r2SCAN run on CuAlGeSiAs4 (No. 82) finished: separation ΔE between the top valence band and the next lower band at the hole band edge = 0.13 eV, minimum interband spacing to the next-higher band over near-edge electron states = 0.87 eV, minimum VB1–VB2 splitting over states near the VBM = 0.07 eV, heavier-carrier mean m* = 0.34 m_e
r2SCAN run on intermetallic V2RuOs (No. 225), treated as non-magnetic finished: V/N = 13.4 Å³/atom
LDA run on YAlN2 (P3m1) finished: V/N = 13.8 Å³/atom
r2SCAN run on LiMn3Fe3P4 (lithium manganese iron phosphide) (No. 187) finished: theoretical density = 5.86 g/cm3, energy relative to competing phases = 60 meV/atom, atomisation energy per atom = 4.05 eV per atom, DOS at the Fermi level = 0.31 per eV per atom
PBEsol run on intermetallic Pd5HgIn4 (No. 166) finished: V/N = 17.1 Å³/atom
HSE06 run on GdOF (No. 62) finished: formation energy from the elements = -3.89 eV per atom [expt.: GdOF (R-3m): formation enthalpy -1201 kJ/mol (powder, 298 K, oxide melt drop solution calorimetry)]
r2SCAN+rVV10 run on Li2IrTlH6 (lithium iridium thallium hydride) (No. 148) finished: pressure coefficient of the mean refractive index = 35.44 10⁻³ per GPa, max. stress optical coefficient (SOC) = 70.7 per TPa, maximum acousto-optical figure of merit n⁶p²/(ρv³) for longitudinal sound waves = 91.63 10⁻¹⁵ s³/kg, maximum n⁷p²/(ρv) for Brillouin scattering = 1323 10⁻⁹ m² s/kg
HSE06 run on Tl2AgCuF6 (thallium silver copper fluoride) (No. 225) finished: saturation magnetic polarisation Js = 0.00 T
r2SCAN+rVV10 run on BaHgSe2 (barium mercury selenide) (No. 26) finished: V/N = 31.4 Å³/atom [expt.: volume 30.76 Å³/atom (153 K, diffraction)]
r2SCAN+rVV10 run on Nb2PTe2 (R-3m) finished: theoretical density = 6.94 g/cm3, energy relative to competing phases = 69 meV/atom, atomisation energy per atom = 5.13 eV per atom, DOS at the Fermi level = 0.53 per eV per atom
r2SCAN run on ZnIn2SnN4 (Pmn21) finished: V/N = 14.5 Å³/atom
r2SCAN+rVV10 run on NiAs-type MnSe (No. 194) finished: formation energy from the elements = -0.93 eV per atom [expt.: MnSe (α, Fm-3m): formation enthalpy -177.9 kJ/mol (298.15 K, evaluated from high-temperature and solubility data)]
PET-MAD-S 1.6+D3(BJ) (machine-learned potential) run on half-Heusler LiZnAs (No. 216), at 8 GPa finished: V/N = 15.0 Å³/atom
PBEsol run on SrMg2N2 (strontium magnesium nitride) (No. 164) finished: cell parameter a = 3.607 Å, unit-cell parameter c = 6.325 Å, theoretical density = 3.827 g/cm3, average nearest-neighbour interatomic distance = 2.272 Å, shortest bond length from Mg to its first coordination sphere = 2.158 Å, first-shell Mg bond distance (max.) = 2.237 Å [expt.: a = 3.622, c = 6.359 Å]
HSE06 run on MnTaO3F (No. 9) finished: maximum on-site magnetic moment = 4.12 μ_B, saturation magnetic polarisation Js = 0.00 T, min(E_non-FM) − EFM = -17 meV per magnetic atom
r2SCAN run on NbZrTi2N4 (niobium zirconium titanium nitride) (No. 123) finished: formation energy from the elements = -1.70 eV per atom
PBEsol run on intermetallic Ba3LaPb2 (No. 71) finished: softest optical mode frequency at q = 0 (negative if unstable) = 31.85 cm⁻¹
r2SCAN run on NaPbAs (sodium lead arsenide) (No. 186) finished: theoretical Eg^dir = 0.80 eV
HSE06+D3 run on ordered Zr0.5Ti0.5S3 (No. 6) finished: theoretical Eg^dir = 1.48 eV, theoretical density = 3.70 g/cm3, energy relative to competing phases = 19 meV/atom
PBE run on La2ErO3(BO3) (No. 12) finished: theoretical density = 6.06 g/cm3, energy relative to competing phases = 63 meV/atom
r2SCAN run on Na2TiN2 (sodium titanium nitride) (No. 15) finished: magnetic moment = 0.00 Bohr magnetons per atom
anisotropic Eliashberg theory in PBEsol run on intermetallic Ti2Mo (No. 164) finished: superconducting transition temperature from anisotropic Eliashberg theory = 9.3 K
HSE06 run on AgYTe2 (silver yttrium telluride) (No. 160) finished: theoretical Eg^dir = 2.40 eV
r2SCAN run on HfPt2ZnSb2 (hafnium platinum zinc antimonide) (No. 122) finished: V/N = 20.8 Å³/atom
r2SCAN run on PbP (lead phosphide) (No. 225) finished: magnetic moment = 0.00 Bohr magnetons per atom
r2SCAN run on CoPd2Be3 (P4/mmm) finished: bulk modulus K = 197 GPa
PBEsol run on Ruddlesden-Popper Sr2TiO4, ε_biax = -1% in the (001) plane finished: cell parameter a = 3.837 Å, unit-cell parameter c = 12.61 Å, theoretical density = 5.137 g/cm3, average nearest-neighbour interatomic distance = 2.098 Å, shortest bond length from Ti to its first coordination sphere = 1.919 Å, first-shell Ti bond distance (max.) = 1.997 Å [expt.: unstrained Sr2TiO4 (I4/mmm): density 4.7 g/cm³; unstrained Sr2TiO4 (K2NiF4 type, I4/mmm): a = 3.88, c = 12.6 Å (X-ray diffraction)]
PBEsol+U+V (U and V by linear response) run on LiCo2CrO4 (C2/m), element: Cr finished: PBEsol+U+V band gap = 2.94 eV
r2SCAN+U run on LiNi2FeO4 (Cmmm) finished: V/N = 9.1 Å³/atom
r2SCAN run on Nb3AuH3 (niobium gold hydride) (No. 223) finished: theoretical density = 10.01 g/cm3, energy relative to competing phases = 27 meV/atom, atomisation energy per atom = 4.47 eV per atom, DOS at the Fermi level = 0.48 per eV per atom
PBE run on intermetallic Mg2TaVIr4 (No. 166) finished: maximum on-site magnetic moment = 1.13 μ_B, saturation magnetic polarisation Js = 0.17 T, absolute spin polarisation at the Fermi level = 67 %, min(E_non-FM) − EFM = 9.5 meV per magnetic atom
PBEsol run on intermetallic Ca3La3Pb2 (No. 166) finished: bulk modulus K = 36 GPa